[rVV10] BiSbTe2S (#10) (remark: without LO-TO splitting): highest zone-center phonon frequency = 192 cm⁻¹
[PET-MAD-S 1.6 (machine-learned potential)] Na2InYIBr5 (P1) (remark: without LO-TO splitting): highest zone-center phonon frequency = 185 cm⁻¹
[PBEsol] 2H-YCuO2 (P63/mmc), -1% biaxial strain in the (0001) plane (remark: without LO-TO splitting): highest zone-center phonon frequency = 731 cm⁻¹
[r²SCAN+rVV10] α-(UO2)2(C2O4)(OH)2·2H2O (remark: without LO-TO splitting): highest zone-center phonon frequency = 3537 cm⁻¹
[r²SCAN+rVV10] InTeF (#11) (remark: has imaginary modes; without LO-TO splitting): highest zone-center phonon frequency = 402 cm⁻¹
[r2SCAN] Ag3SbS4 (#121) (remark: without LO-TO splitting): highest zone-center phonon frequency = 338 cm⁻¹
[MACE-MPA-0 (machine-learned potential)] BaTiV2O8 (C2/m) (remark: without LO-TO splitting): highest zone-center phonon frequency = 928 cm⁻¹
[PET-OMat-S (machine-learned potential)] lithium orthovanadate (#121) (remark: without LO-TO splitting): highest zone-center phonon frequency = 799 cm⁻¹ [lab value: Li3VO4 (Pmn21): highest zone-centre phonon 884 cm⁻¹ (powder, infrared absorption)]
[PBEsol] Cu8Ru (#139), lattice fixed to that of RuNi8 (remark: without LO-TO splitting): highest zone-center phonon frequency = 283 cm⁻¹
[PET-OMat-S (machine-learned potential)] ordered Sn0.375Ge0.625 (#215) (remark: without LO-TO splitting): highest zone-center phonon frequency = 236 cm⁻¹
[PBEsol] Al2YS3 (#164) (remark: without LO-TO splitting): highest zone-center phonon frequency = 343 cm⁻¹
[PET-OMat-S (machine-learned potential)] RuTeSe (P2/m) (remark: without LO-TO splitting): highest zone-center phonon frequency = 251 cm⁻¹
[r²SCAN+U] manganese(III) arsenate (#14) (remark: without LO-TO splitting): highest zone-center phonon frequency = 913 cm⁻¹
[r2SCAN] IrCoHf2Zr2Si4 (#21), lattice fixed to that of Zr2Ta2CoIrSi4 (remark: without LO-TO splitting): highest zone-center phonon frequency = 564 cm⁻¹
[HSE06] BiCuAg (#107) (remark: doubtful: differences from other cells or methods may come from unequal k-meshes, smearings or other settings; without LO-TO splitting): highest zone-center phonon frequency = 129 cm⁻¹
[r²SCAN+rVV10] ordered HfS1.5Te0.5 (#156) (remark: without LO-TO splitting): highest zone-center phonon frequency = 319 cm⁻¹